First-principles data

formula & space group & case & method & remark & result & measured \\
\hline
Fe$_2$MoV$_5$ & #139 & - & r2SCAN meta-GGA & - & unit cell dimension a 5.865 Å; lattice parameter c 5.848 Å & - \\
SnGe & #160 & - & r2SCAN meta-GGA & - & unit cell dimension a 4.335 Å; lattice parameter c 74.56 Å & - \\
tetragonal YC$_2$ & - & uniaxial strain ε = -1% along [110] & r2SCAN meta-GGA & - & unit cell dimension a 3.662 Å; lattice parameter c 6.187 Å; calculated density 4.520 g/cm³; average nearest-neighbor distance 1.678 Å; shortest bond length from Y to its first coordination sphere 2.447 Å; longest Y–X distance (X = first-shell neighbor) 2.685 Å & unstrained YC2 (CaC2 type, I4/mmm): a = 3.664, c = 6.169 Å (297 K, neutron diffraction); unstrained YC2 (I4/mmm): density = 4.58 g/cm³ (X-ray density) \\
Heusler SnHfNi$_2$ & - & - & optB88-vdW & - & unit cell dimension a 6.271 Å & a = 6.237 Å (AlCu2Mn type, powder) \\
AlGa$_6$P$_6$Sb & #160 & - & r2SCAN meta-GGA & - & unit cell dimension a 3.923 Å; lattice parameter c 67.44 Å; calculated density 4.173 g/cm³; average nearest-neighbor distance 2.376 Å & - \\
RuAuCd2In2 & P4/mmm & - & r2SCAN meta-GGA & doubtful: the k-mesh, or the interpolation on it, may be too coarse & unit cell dimension a 4.513 Å; lattice parameter c 26.28 Å & - \\
Ni$_5$CuSb$_2$ & #139 & - & r2SCAN meta-GGA & - & unit cell dimension a 5.299 Å; lattice parameter c 7.322 Å; calculated density 9.700 g/cm³; average nearest-neighbor distance 2.619 Å & - \\
Ni$_3$Co$_4$Ru & #25 & - & GGA-PBEsol & - & unit cell dimension a 2.490 Å; unit-cell parameter b 3.494 Å; lattice parameter c 9.886 Å; calculated density 9.903 g/cm³; average nearest-neighbor distance 2.435 Å & - \\
CaF$_2$ & #62 & gallium substitutional on calcium, sublattice concentration 1/8 & HSE06 hybrid DFT & - & unit cell dimension a 5.972 Å; unit-cell parameter b 3.613 Å; lattice parameter c 7.062 Å; ⟨d$_{NN}$⟩ (dopant site, 7-fold coordination) 2.380 Å; volumetric strain based on volume per atom 1.055 % & - \\
Au$_4$ScCa$_3$ & #123 & -3% (001) biaxial strain & r2SCAN meta-GGA & - & unit cell dimension a 3.420 Å; lattice parameter c 14.90 Å; calculated density 9.078 g/cm³; average nearest-neighbor distance 3.010 Å; shortest bond length from Au to its first coordination sphere 2.877 Å; longest Au–X distance (X = first-shell neighbor) 3.168 Å & - \\
hcp Co & P63/mmc & - & BEEF-vdW & - & unit cell dimension a 2.511 Å; lattice parameter c 4.058 Å & a = 2.51, c = 4.07 Å (hcp) \\
K$_2$Te$_3$ & #62 & rubidium substitutional on potassium, sublattice concentration 1/24 & HSE06 hybrid DFT & - & unit cell dimension a 16.15 Å; unit-cell parameter b 10.28 Å; lattice parameter c 4.733 Å; ⟨d$_{NN}$⟩ (dopant site, 8-fold coordination) 3.778 Å; volumetric strain based on volume per atom 0.378 % & - \\
rhombohedral NbKO$_3$ & #160 & +2% (0001) biaxial strain & r2SCAN meta-GGA & - & unit cell dimension a 5.794 Å; lattice parameter c 6.920 Å; calculated density 4.457 g/cm³; average nearest-neighbor distance 2.062 Å; shortest bond length from O to its first coordination sphere 1.887 Å; longest O–X distance (X = first-shell neighbor) 2.190 Å & unstrained NbKO3 (orthorhombic, Amm2): density = 4.617 g/cm³ \\
Sr2SnSe5 & P21212 & - & PBE0 & - & unit cell dimension a 12.124 Å; unit-cell parameter b 16.731 Å; lattice parameter c 8.732 Å & a = 12.057, b = 16.583, c = 8.639 Å (293 K, diffraction, on the paper's own axes) \\
Au$_4$PtBa & #65 & 2 GPa & r2SCAN meta-GGA & - & unit cell dimension a 5.751 Å; unit-cell parameter b 9.808 Å; lattice parameter c 4.493 Å; calculated density 14.68 g/cm³; average nearest-neighbor distance 2.851 Å; shortest bond length from Au to its first coordination sphere 2.736 Å & - \\
orthorhombic Sb$_2$Se$_3$ & #62 & - & SCAN & - & unit cell dimension a 12.359 Å; unit-cell parameter b 3.996 Å; lattice parameter c 11.509 Å & a = 11.775, b = 3.975, c = 11.626 Å (orthorhombic, 300 K, Pnma setting, powder XRD, on the paper's own axes) \\
InAl$_3$Ru$_2$Ag & #38 & - & r2SCAN meta-GGA & - & unit cell dimension a 4.637 Å; unit-cell parameter b 4.630 Å; lattice parameter c 20.17 Å; calculated density 7.759 g/cm³; average nearest-neighbor distance 2.625 Å; shortest bond length from Ag to its first coordination sphere 2.698 Å & - \\
CdHgSBr & #65 & - & r2SCANh & - & unit cell dimension a 9.666 Å; unit-cell parameter b 16.758 Å; lattice parameter c 5.476 Å & - \\
RuNb$_3$ & #63 & +3% (001) biaxial strain & r2SCAN meta-GGA & - & unit cell dimension a 6.647 Å; unit-cell parameter b 9.356 Å; lattice parameter c 4.421 Å; calculated density 9.175 g/cm³; average nearest-neighbor distance 2.759 Å; shortest bond length from Nb to its first coordination sphere 2.753 Å & - \\
HfCoGa2 & Cmcm & -1% biaxial strain in the (100) plane & r2SCAN meta-GGA & - & unit cell dimension a 4.028 Å; unit-cell parameter b 9.307 Å; lattice parameter c 6.288 Å; calculated density 10.62 g/cm³; average nearest-neighbor distance 2.449 Å; shortest bond length from Co to its first coordination sphere 2.399 Å & - \\
monoclinic KClO$_3$ & #11 & - & optB86b-vdW & - & unit cell dimension a 4.658 Å; unit-cell parameter b 5.565 Å; lattice parameter c 6.874 Å; lattice parameter β 108.18 deg & a = 4.657, b = 5.591, c = 7.099 Å (single crystal, single-crystal X-ray diffraction, on the paper's own axes) \\
TaSrNO$_2$ & #99 & - & r2SCAN meta-GGA & - & unit cell dimension a 3.972 Å; lattice parameter c 4.274 Å; calculated density 7.746 g/cm³; average nearest-neighbor distance 2.083 Å; mean interatomic distance between strontium and its 12 nearest neighbouring atoms 2.892 Å & - \\
C$_2$H$_3$AgClN & #11 & 1.5 GPa & r2SCAN+D3(BJ) & - & unit cell dimension a 3.661 Å; unit-cell parameter b 5.959 Å; lattice parameter c 8.989 Å; calculated density 3.146 g/cm³; average nearest-neighbor distance 1.384 Å; shortest bond length from Cl to its first coordination sphere 2.379 Å & - \\
α-Ti & - & - & revPBE+D3 & - & unit cell dimension a 2.861 Å; lattice parameter c 4.535 Å & a = 2.95, c = 4.681 Å (α (hcp), XRD) \\